First-principles data

Formula, Space group, System, Functional, Remark, Result, measured
Ba2BiO4, "P1, triclinic", -, DFT-r2SCAN, -, theoretical nonpolar reference bandgap 0.29 eV, -
CaAl2Se2S2, "Cccm, orthorhombic", 600 K, DFT-r2SCAN, -, median velocity of phonons carrying heat along the best-conducting direction 2.0 km s⁻¹; median heat-carrier lifetime in the most thermally conductive direction 1.6 ps, -
GaTeF, "Pm, monoclinic", "Co_Ga, Wyckoff site 1b, x = 0.14, y = 0.5, z = 0.52", r²SCAN+rVV10 with HSE06 band edges, -, number of unpaired electrons (q = +1) 1; number of unpaired electrons (q = -1) 3; number of unpaired electrons (q = -2) 2, -
BiSbTe3, "P2/m, monoclinic", -, HSE06 + SOC, -, intrinsic carrier conc. (T = 300 K) 7.9e+17 cm^-3; intrinsic carrier conc. (T = 600 K) 9.2e+18 cm^-3; intrinsic carrier conc. (T = 900 K) 2.8e+19 cm^-3, -
2H-MoSeS, -, -, r²SCAN + SOC, "The undoped crystal's own electrons and holes change the coefficient by 10 μV/K or more up to 10¹⁸ per cm³ at 900 K, and the second set's often at heavier doping and lower temperature too. Those values hang on the gap, and on giving electrons and holes the same relaxation time. r2SCAN usually makes a gap too narrow. HSE06 gives these bands a gap of 1.35 eV", Seebeck coefficient at zero doping and T = 600 K -137 μV K⁻¹; Seebeck coefficient at zero doping and T = 900 K -79 μV K⁻¹, -
YZr2Pd9, "P4/mmm, tetragonal", -, DFT-r2SCAN, -, mean Bader effective charge QB of Y 1.72 e; mean Bader effective charge QB of Zr 1.81 e; mean Bader effective charge QB of Pd -0.59 e, -
Co3RhNi2, "P3m1, trigonal", -, PBEsol+DMFT, -, theoretical energy band gap 0.00 eV, -
Pr2O2S, "I4/mmm, tetragonal", -, r²SCAN+rVV10, -, formation enthalpy -3.26 eV per atom, "Pr2O2S (P-3m1): formation enthalpy = -1743 kJ/mol (powder, average of compiled experimental values)"
YCoGe, "Pnma, orthorhombic", -, DFT-r2SCAN, -, mean Bader effective charge QB of Y 1.61 e; mean Bader effective charge QB of Co -0.51 e; mean Bader effective charge QB of Ge -1.10 e, -
Ba2ReO5, Pnma, "(001) surface, ending in Ba over O, from the bulk band edges", DFT-HSE06, "The ionisation energy lies outside the usual range, so it may be wrong", surface EA 0.98 eV, -
AgZn2InTe4, "I-42m, tetragonal", "Zn_In, Δμ at the growth limit of lowest defect ΔHf", r²SCAN+rVV10 with HSE06 band edges, -, energy of formation for net charge +1 with the electron chemical potential at the VBM 1.31 eV; energy of formation for net charge 0 with the electron chemical potential at the VBM 0.70 eV; energy of formation for net charge -1 with the electron chemical potential at the VBM 0.76 eV, -
Zr2AlSi, "Amm2, orthorhombic", -, DFT-r2SCAN, -, mass density 5.25 g/cm^3; energy above the convex hull of competing phases 24 meV/atom; crystal binding energy relative to isolated atoms 5.69 eV per atom; DOS at the Fermi level 0.48 per eV per atom, -
TiWS2Se2, "P-3m1, trigonal", -, r²SCAN+rVV10, -, formation enthalpy -0.98 eV per atom, -
NbNiRhIn, "F-43m, cubic", -, DFT-r2SCAN, -, "color coordinate L* 75; CIELAB a* 4; CIELAB b* (+ yellow, − blue) -4; C*ab 6", -
LiTiO(PO4), P-1, -, r²SCAN shifted to the HSE06 gap, -, direct absorption onset at α = 1 μm⁻¹ 5.08 eV; theoretical blueshift of the absorption onset from the bandgap 0.09 eV; direct absorption onset at α = 10 μm⁻¹ 5.25 eV; absorption coefficient at 589 nm from direct transitions 0.00 per μm; ideal solar conversion efficiency of a 0.5 micron thick PV cell without phonon-assisted absorption 0.0 %, -
Sr2LaBiO6, "R-3, rhombohedral", -, SevenNet-l3i5 (machine-learned potential), -, atomic volume 16.7 Å³ per atom, -
SnW(PO4)2, C2/m, -, r²SCAN+U, -, conduction-band effective mass 26.00 m₀, -
Ga4B3As7, "R3, rhombohedral", -, DFT-r2SCAN, -, formation enthalpy -0.19 eV per atom, -
Cs2Sc2USe6, "C2/m, monoclinic", -, r²SCAN+rVV10, -, mean Bader effective charge QB of Cs 0.80 e; mean Bader effective charge QB of Sc 1.81 e; mean Bader effective charge QB of U 1.99 e; mean Bader effective charge QB of Se -1.20 e, -
Ca4AgIn12, Im-3m, -, DFT-r2SCAN, -, Ca 3d PDOS at EF (states/eV/Ca atom) 0.44; Ag 4d PDOS at EF (states/eV/Ag atom) 0.042; In 5s PDOS at EF (states/eV/In atom) 0.074; In 5p PDOS at EF (states/eV/In atom) 0.37, -
CuGaO2, "P-4m2, tetragonal", -, DFT-r2SCAN, -, formation enthalpy -1.31 eV per atom, -
Ge2SiAs3, "C2/m, monoclinic", "V_Si, Δμ at the growth limit of lowest defect ΔHf", r²SCAN+rVV10 with HSE06 band edges, further charges may be stable, midgap formation energy 1.41 eV, -
K3TbY2S6, "C2/m, monoclinic", -, r²SCAN+rVV10, 4f levels left out, distance to the convex hull 0.0 meV/atom; mass density 3.50 g/cm^3, -
TlY(BO3)2, "R-3, rhombohedral", -, r²SCAN shifted to the HSE06 gap, -, ordinary-ray index of refraction at a wavelength of 589 nm 1.95; RI at 589 nm (along c) 1.84, -
Mg2Ti2Ir2InAl, P-4m2, +0.5% biaxial strain in the (001) plane, MVS, -, optical absorption threshold at 10 per micron 1.618 eV; optical reflectivity at a wavelength of 589 nm 57.76 %; n(589 nm) 5.841; k at 589 nm 2.917; n(193 nm) 1.506; k at 193 nm 2.278, -
BiNi2AlO6, "P-1, triclinic", -, r²SCAN+U+rVV10, -, formation enthalpy -1.67 eV per atom, -
ZnZr4N2S, P-6m2, -, DFT-HSE06, -, theoretical energy band gap 0.00 eV, -
ScMn6Ge6, "P6/mmm, hexagonal", -, DFT-r2SCAN, -, one-dimensional r.m.s. amplitude of vibration of scandium atoms at 298 K 0.077 Å; one-dimensional r.m.s. amplitude of vibration of manganese atoms at 298 K 0.062 Å; one-dimensional r.m.s. amplitude of vibration of germanium atoms at 298 K 0.072 Å, -
Ba2SiTeSe3, "P21/m, monoclinic", -, DFT-PBEsol, -, conduction-band effective mass 0.50 m₀, -
MgCu2-type ThRu2, -, -, DFT-r2SCAN, -, second-order elastic constant C11 187 GPa; second-order elastic constant C12 174 GPa; second-order elastic constant C44 17.2 GPa, -
"In0.6875Al0.3125As0.6875P0.3125/InP heterojunction, coherently strained to (110)-oriented InP", -, -, HSE06 + SOC, -, conduction band offset ΔEc (positive if lower in the first layer) -0.107 eV; valence band offset ΔEv (positive if lower in the second layer) 0.183 eV; theoretical bandgap of the first layer 1.308 eV; theoretical bandgap of the second layer 1.384 eV, -
AsOF, "Pna21, orthorhombic", "neutral V_O, pure-element reservoirs, 24-atom supercell", rVV10, doubtful: it relaxed to a cell whose proportions differ from the given one's by over 8%, E_form 3.18 eV, -